Calculated properties

| crystal | space group | system | method | remark | result | expt. |
|---|---|---|---|---|---|---|
| CaIn$_2$O$_4$ | Fd-3m, no. 227 | - | a hybrid's calculation of manganese's light (HSE06 ΔSCF on r2SCAN+U's structure, scaled to measurement) | - | emission energy E$_{em}$ of Mn²⁺ 2.486 eV | - |
| K$_2$IrTa$_3$O$_{12}$ | R-3m, no. 166 | - | r²SCAN | - | K 3p electron count per atom (filled states) 6.0; potassium 3p band centre (filled states only, Fermi level at zero) -12.76 eV; Ir 5d electron count per atom (filled states) 5.8; iridium 5d band centre (filled states only, Fermi level at zero) -5.78 eV; Ta 5d electron count per atom (filled states) 2.3; tantalum 5d band centre (filled states only, Fermi level at zero) -4.00 eV | - |
| RuAs$_2$(010) (Pnnm)/InSe(0001) (R3m) stack | - | - | r2SCAN+rVV10 | - | work of separation per unit area 0.26 J m-2; shortest nearest-neighbour distance across the interface 3.25 Å; potential step due to the interface dipole 0.06 eV | - |
| BiAlCrO$_6$ | P4$_2$nm, no. 102 | - | r²SCAN | - | E$_f$ -1.95 eV per atom | - |
| Ta$_6$FeRu | I4/mmm, no. 139 | - | r²SCAN | - | bulk resistivity times mean free path along the axis where the product is largest 24.2 ×10⁻¹⁶ Ω m² | - |
| ZrTi$_2$Se$_6$ | C2/m, no. 12 | -1% biaxial strain in the (001) plane | r2SCAN+D3(BJ) | - | distance from selenium to the furthest atom in its first coordination sphere 2.675 Å; relative change in the (001) interplanar spacing 1.151 % | - |
| CaTaN$_2$(11-20) surface | R-3m, no. 166 | 9.4 Å film | HISS+SOC | - | theoretical bandgap 0.00 eV | - |
| SeCl4 | C2/c | - | r2SCAN0 | - | E$_f$ -0.37 eV per atom | formation enthalpy = -183.3 kJ/mol (298 K) |
| Ba$_2$AuSn | P4/mmm, no. 123 | - | r²SCAN | - | density of states at the Fermi energy 0.58 per eV per atom | - |
| C$_{10}$H$_{12}$S$_4$ | P-1, no. 2 | - | r2SCAN+rVV10 | - | E$_f$ 0.02 eV per atom | - |
| LaTiTaO6 | C2 | electrons | HSE06 with spin–orbit coupling | The electrons are so heavy that they may hop rather than move in bands, which the calculation assumes | Seebeck coefficient S at T = 300 K and doping concentration 1e+18 cm⁻³ -725 μV/K; Seebeck coefficient S at T = 300 K and doping concentration 1e+19 cm⁻³ -527 μV/K; Seebeck coefficient S at T = 300 K and doping concentration 1e+20 cm⁻³ -330 μV/K; Seebeck coefficient S at T = 300 K and doping concentration 1e+21 cm⁻³ -142 μV/K | - |
| In$_5$Bi$_2$Te(101) surface | I4/mcm, no. 140 | - | r2SCAN+rVV10 | - | surface energy per unit area 0.41 J m-2 | - |
| Sr$_4$GaAs$_4$ | P4$_2$/nmc, no. 137 | - | r2SCAN+rVV10 | - | elastic tensor component C$_{11}$ 75.3 GPa; elastic tensor component C$_{12}$ 42.6 GPa; elastic tensor component C$_{13}$ 25.4 GPa; elastic tensor component C$_{33}$ 83.7 GPa; elastic tensor component C$_{44}$ 20.4 GPa; elastic tensor component C$_{66}$ 36.9 GPa | - |
| Fr$_4$NaBr$_5$ | I4, no. 79 | - | r2SCAN+rVV10 | - | average atomic basin volume of francium from Bader analysis 45.6 Å³; average atomic basin volume of sodium from Bader analysis 11.0 Å³; average atomic basin volume of bromine from Bader analysis 47.9 Å³ | - |
| HfTi$_7$O$_{16}$ | P1, no. 1 | -2% uniaxial strain along [001] | GW (G0W0@r2SCAN) | - | theoretical bandgap 3.84 eV | - |
| Ta$_2$Nb$_4$Mo$_3$W$_3$ | Cm, no. 8 | - | rev-vdW-DF2 | - | theoretical bandgap 0.00 eV | - |
| LaYP$_2$ | R-3m, no. 166 | - | r2SCAN+rVV10 | - | modulus of rigidity 55.0 GPa; elastic modulus (E) 135 GPa; Poisson ratio (ν) 0.23; crystal density 4.78 g/cc; bulk modulus of elasticity 84.1 GPa; A$_U$ 0.55 | - |
| K2Na2Nd4Nb2O13 | C2/c | - | r²SCAN | - | modulus of rigidity 44.8 GPa; elastic modulus (E) 115 GPa; Poisson ratio (ν) 0.28; crystal density 5.13 g/cc; bulk modulus of elasticity 87.2 GPa; A$_U$ 0.43 | - |
| tolovkite (IrSbS) | P2$_1$3, no. 198 | - | r²SCAN | - | elastic tensor component C$_{11}$ 316 GPa; elastic tensor component C$_{12}$ 68.9 GPa; elastic tensor component C$_{44}$ 82.5 GPa | - |
| KGdMgSe$_3$ | Cmcm, no. 63 | - | r2SCAN+rVV10 | - | formation energy relative to the convex hull 67 meV/atom; atomisation energy per atom 4.30 eV per atom; crystal density 4.45 g/cc | - |
| Sr$_5$Bi$_2$Te$_2$S$_6$ | P-3m1, no. 164 | - | r2SCAN+rVV10 | - | bulk modulus of elasticity 39.5 GPa | - |
| GeTe$_2$O$_6$ | C2/c, no. 15 | - | HSE | - | theoretical minimum direct band gap 4.89 eV; theoretical band-gap energy (incl. SOC) 4.67 eV; theoretical E$_g$^dir (with SOC) 4.85 eV | - |
| chalcopyrite AgGaS2 | I-42d | S on Ga's site | HSE | - | (2+/1+) double donor level above the valence band 0.09 eV; (2+/1+) double donor level below the conduction band 2.18 eV; (1+/0) donor level above the valence band 0.69 eV; (1+/0) donor level below the conduction band 1.59 eV; (0/1-) acceptor level above the valence band 1.02 eV; (0/1-) acceptor level below the conduction band 1.25 eV | - |
| P21/m MoTe2(001) on P6/mmm SrPd5(10-10) | - | - | r2SCAN+rVV10 | - | work of separation per unit area 1.48 J m-2; shortest nearest-neighbour distance across the interface 2.50 Å; contact potential V$_c$ -0.58 eV | - |
| La$_2$SnSe$_4$ | C2/m, no. 12 | - | r2SCAN+rVV10 | - | electron effective mass m* 0.66 m_e | - |
| Y(HSeO$_3$)(SeO$_3$)·2H$_2$O | P2$_1$2$_1$2$_1$, no. 19 | - | r2SCAN with spin–orbit coupling | - | valence-band spin splitting 0.00 meV; conduction-band spin splitting 14 meV | - |
| Cs$_5$GeAs$_3$ | Pnma, no. 62 | - | r2SCAN+rVV10 | - | Cs root mean square displacement (1D RMSD) at 0 K 0.052 Å; Ge root mean square displacement (1D RMSD) at 0 K 0.045 Å; As root mean square displacement (1D RMSD) at 0 K 0.053 Å | - |
| Mg$_3$Pd$_2$Cu | P4/mmm, no. 123 | - | r²SCAN | - | ratio of absorption cross-section to particle volume for a small sphere suspended in water at wavelengths of 400 to 700 nm 26 μm²/μm³; ratio of absorption cross-section to particle volume for a small sphere suspended in water at wavelengths of 700 to 1350 nm 2.1 μm²/μm³ | - |
| Y$_6$CuS$_5$ | C2/m, no. 12 | - | r²SCAN | - | Y-4d N(E$_F$) per eV per Y atom 0.53; Cu-3d N(E$_F$) per eV per Cu atom 0.061; S-3p N(E$_F$) per eV per S atom 0.069 | - |
| P-6m2 WN(10-10) on P212121 GeF2(011) | - | - | r2SCAN+rVV10 | this method failed a lab check: work of separation | work of separation per unit area 0.30 J m-2 | - |
| Si$_{0.47}$B$_{0.34}$P$_{0.19}$O$_{1.925}$ glass | - | - | r2SCAN+rVV10 | a learned potential made the glass | Cahill minimum lattice thermal conductivity at 300 K 0.93 W/(m K); Cahill–Pohl κ$_{min}$ in the high-temperature limit 1.0 W/(m K); v$_L$ 5.07 km s⁻¹; transverse elastic wave velocity 2.91 km s⁻¹ | - |
| Y$_2$Ni$_2$Sn | P4/mbm, no. 127 | - | r²SCAN | - | ratio of absorption cross-section to particle volume for a small sphere suspended in water at wavelengths of 400 to 700 nm 17 μm²/μm³; ratio of absorption cross-section to particle volume for a small sphere suspended in water at wavelengths of 700 to 1350 nm 5.3 μm²/μm³ | - |